Q: What does r2SCAN meta-GGA give for RbSrCO$_3$F in P$\bar{6}$m2?
A: The total (electronic + ionic) dielectric constant is 6.9.

Experiment gives Ti (hcp, P63/mmc) an electron–phonon coupling constant of 0.38. Experiment gives Ti (hexagonal, P63/mmc) a resistivity of 45.4 μΩ cm (single crystal, in the basal plane, 298 K) and a resistivity of 48 μΩ cm (single crystal, along c, 298 K).
Task: estimate the DFT (PBEsol) result for Ti in P6/mmm.
Answer: phonon-limited basal-plane resistivity at 300 K 50.94 uOhm cm, ρ$_c$ (phonon-limited, 300 K) 50.21 uOhm cm, EPC constant λ 0.471 and electronic mean free path ℓ at 300 K 3.213 nm

Q: What does r2SCAN+rVV10, averaged at 300 K give for Ga$_2$Mg$_3$As$_4$ in C2?
A: The mean hole effective mass m$_h$* is 0.49 m_e.

In experiments on LuB2 (P6/mmm), the volume is 11.26 Å³/atom (diffraction).
Q: What does DFT (PBEsol) give for AlB2-type lutetium diboride in P6/mmm?
A: The V/N is 10.9 Å^3/atom.